{"compound": "Au2GaAl6", "space_group": "Immm", "method": "r²SCAN", "shear modulus [GPa]": 51.4, "Young's modulus [GPa]": 132, "Poisson ratio": 0.29, "density [g/cm³]": 6.39, "hydrostatic bulk modulus [GPa]": 103, "universal anisotropy index": 1.1}
{"compound": "Sc3Mg2Zn2", "space_group": "C2/m", "method": "r²SCAN", "shear modulus [GPa]": 37.3, "Young's modulus [GPa]": 93.0, "Poisson ratio": 0.25, "density [g/cm³]": 3.66, "hydrostatic bulk modulus [GPa]": 61.2, "universal anisotropy index": 0.59}
{"compound": "Sr3IrN3", "space_group": "P6_3/m", "method": "r²SCAN", "shear modulus [GPa]": 40, "Young's modulus [GPa]": 101}
{"compound": "Mn2FeGa", "space_group": "Imm2", "method": "r²SCAN", "shear modulus [GPa]": 70}
{"compound": "VFe3Si2", "space_group": "C2/m", "method": "r²SCAN", "shear modulus [GPa]": 148, "Young's modulus [GPa]": 367}
{"compound": "Na2Pb3Br8", "space_group": "C2/m", "method": "r2SCAN+rVV10", "shear modulus [GPa]": 5.9, "Young's modulus [GPa]": 15.9, "Poisson ratio": 0.36, "density [g/cm³]": 4.97, "hydrostatic bulk modulus [GPa]": 18.6, "universal anisotropy index": 0.71}
{"compound": "V3Ru2Pt3", "space_group": "Immm", "method": "r²SCAN", "shear modulus [GPa]": 116, "Young's modulus [GPa]": 298, "Poisson ratio": 0.29, "density [g/cm³]": 13.8, "hydrostatic bulk modulus [GPa]": 234, "universal anisotropy index": 0.90}
{"compound": "wadsleyite-type Mn2GeO4", "expt.": "density = 5.13 g/cm³ (β, modified spinel, single crystal, X-ray density); Mn2GeO4 (olivine, Pnma): bulk modulus = 123 GPa (powder, 300 K, high-pressure synchrotron x-ray diffraction)", "method": "r2SCAN+U", "shear modulus [GPa]": 62.7, "Young's modulus [GPa]": 166, "Poisson ratio": 0.32, "density [g/cm³]": 5.11, "hydrostatic bulk modulus [GPa]": 157, "universal anisotropy index": 0.09}
{"compound": "Hf4ZnInN2", "space_group": "P-6m2", "method": "r²SCAN", "shear modulus [GPa]": 100, "Young's modulus [GPa]": 248, "Poisson ratio": 0.24, "density [g/cm³]": 11.9, "hydrostatic bulk modulus [GPa]": 156, "universal anisotropy index": 0.11}
{"compound": "Ca2AuGe", "space_group": "P2_1/m", "method": "r²SCAN", "shear modulus [GPa]": 27.0, "Young's modulus [GPa]": 68.7, "Poisson ratio": 0.27, "density [g/cm³]": 5.76, "hydrostatic bulk modulus [GPa]": 49.7, "universal anisotropy index": 0.23}
{"compound": "HgCd7Te8", "space_group": "F-43m", "method": "r2SCAN+rVV10", "shear modulus [GPa]": 14, "Young's modulus [GPa]": 37}
{"compound": "CdSnAsP", "space_group": "I2_12_12_1", "method": "r2SCAN+rVV10", "shear modulus [GPa]": 28, "Young's modulus [GPa]": 73}
{"compound": "Ni6In2C", "space_group": "P4/mmm", "method": "r²SCAN", "shear modulus [GPa]": 65.3, "Young's modulus [GPa]": 174, "Poisson ratio": 0.34, "density [g/cm³]": 9.18, "hydrostatic bulk modulus [GPa]": 176, "universal anisotropy index": 0.27}
{"compound": "PtSe", "space_group": "P4_2/mmc", "method": "r²SCAN", "shear modulus [GPa]": 25, "Young's modulus [GPa]": 71}
{"compound": "CaLaAgGa", "space_group": "F-43m", "method": "r²SCAN", "shear modulus [GPa]": 21.7, "Young's modulus [GPa]": 57.0, "Poisson ratio": 0.31, "density [g/cm³]": 5.67, "hydrostatic bulk modulus [GPa]": 50.7, "universal anisotropy index": 1.2}
{"compound": "Sr8CuIn2", "space_group": "C2/m", "method": "r²SCAN", "shear modulus [GPa]": 10.9, "Young's modulus [GPa]": 27.4, "Poisson ratio": 0.25, "density [g/cm³]": 3.75, "hydrostatic bulk modulus [GPa]": 18.0, "universal anisotropy index": 0.91}
{"compound": "Na2AlSi3ON5", "space_group": "P21", "method": "r²SCAN", "shear modulus [GPa]": 108, "Young's modulus [GPa]": 270}
{"compound": "LaY3Sc4O12", "space_group": "Pm", "method": "r²SCAN", "shear modulus [GPa]": 87.3, "Young's modulus [GPa]": 225, "Poisson ratio": 0.29, "density [g/cm³]": 5.15, "hydrostatic bulk modulus [GPa]": 174, "universal anisotropy index": 0.10}
{"compound": "glaserite-type Rb3NaRu2O8", "method": "r²SCAN", "shear modulus [GPa]": 16.9, "Young's modulus [GPa]": 42.6, "Poisson ratio": 0.26, "density [g/cm³]": 4.03, "hydrostatic bulk modulus [GPa]": 29.2, "universal anisotropy index": 0.64}
{"compound": "Zr4V3CrAs4", "space_group": "P4/mmm", "method": "r²SCAN", "shear modulus [GPa]": 73, "Young's modulus [GPa]": 186}
{"compound": "stannite-type Cu2ZnGeS4", "expt.": "density = 4.354 g/cm³ (stannite, 300 K, X-ray)", "method": "r²SCAN", "shear modulus [GPa]": 37.1, "Young's modulus [GPa]": 97.0, "Poisson ratio": 0.31, "density [g/cm³]": 4.41, "hydrostatic bulk modulus [GPa]": 83.4, "universal anisotropy index": 0.84}
{"compound": "Fe3Ni", "space_group": "P4/mmm", "method": "r²SCAN", "shear modulus [GPa]": 82, "Young's modulus [GPa]": 214}
{"compound": "Ba5Tc6O18", "space_group": "P-6m2", "method": "r²SCAN", "shear modulus [GPa]": 73, "Young's modulus [GPa]": 188}
{"compound": "4H-AlN", "space_group": "P6_3mc", "expt.": "AlN (hexagonal, P63mc): Young's modulus = 330 GPa, Poisson's ratio = 0.25 (ceramic); AlN (wurtzite, P63mc): shear modulus = 154 GPa (single crystal, indentation), density = 3230 kg/m³ (300 K), bulk modulus = 210 GPa (derived from measured elastic constants)", "method": "r²SCAN", "shear modulus [GPa]": 133, "Young's modulus [GPa]": 329, "Poisson ratio": 0.24, "density [g/cm³]": 3.27, "hydrostatic bulk modulus [GPa]": 210, "universal anisotropy index": 0.11}
{"compound": "Mg2PdAu", "space_group": "Fm-3m", "method": "r²SCAN", "shear modulus [GPa]": 33.8, "Young's modulus [GPa]": 91.1, "Poisson ratio": 0.35, "density [g/cm³]": 8.84, "hydrostatic bulk modulus [GPa]": 99.8, "universal anisotropy index": 3.1}
{"compound": "GePO3F", "space_group": "P21/c", "method": "r2SCAN+rVV10", "shear modulus [GPa]": 20.6, "Young's modulus [GPa]": 47.5, "Poisson ratio": 0.16, "density [g/cm³]": 3.35, "hydrostatic bulk modulus [GPa]": 16.9, "universal anisotropy index": 1.9}
{"compound": "AlSbO4", "space_group": "P-42_1m", "method": "r²SCAN", "shear modulus [GPa]": 132, "Young's modulus [GPa]": 329}
{"compound": "In7IrTaO8", "space_group": "F-43m", "method": "r²SCAN", "shear modulus [GPa]": 46.9, "Young's modulus [GPa]": 124, "Poisson ratio": 0.32, "density [g/cm³]": 7.81, "hydrostatic bulk modulus [GPa]": 113, "universal anisotropy index": 0.59}
{"compound": "La3CoIn3Sn2", "space_group": "P-62m", "method": "r²SCAN", "shear modulus [GPa]": 39.8, "Young's modulus [GPa]": 98.0, "Poisson ratio": 0.23, "density [g/cm³]": 7.30, "hydrostatic bulk modulus [GPa]": 60.4, "universal anisotropy index": 0.34}
{"compound": "K2CoCr4O14·2H2O", "space_group": "P-1", "method": "r2SCAN+U", "shear modulus [GPa]": 11.6, "Young's modulus [GPa]": 30.4, "Poisson ratio": 0.31, "density [g/cm³]": 2.78, "hydrostatic bulk modulus [GPa]": 25.7, "universal anisotropy index": 2.4}
{"compound": "cinnabar HgTe", "expt.": "HgTe (F-43m): shear modulus = 14.7 GPa, Young's modulus = 39.4 GPa (290 K, Hill average from single-crystal stiffnesses)", "method": "r2SCAN+rVV10", "shear modulus [GPa]": 14, "Young's modulus [GPa]": 36}
{"compound": "Zr12AgZn3", "space_group": "P4/mmm", "method": "r²SCAN", "shear modulus [GPa]": 40.8, "Young's modulus [GPa]": 107, "Poisson ratio": 0.32, "density [g/cm³]": 7.03, "hydrostatic bulk modulus [GPa]": 97.6, "universal anisotropy index": 0.16}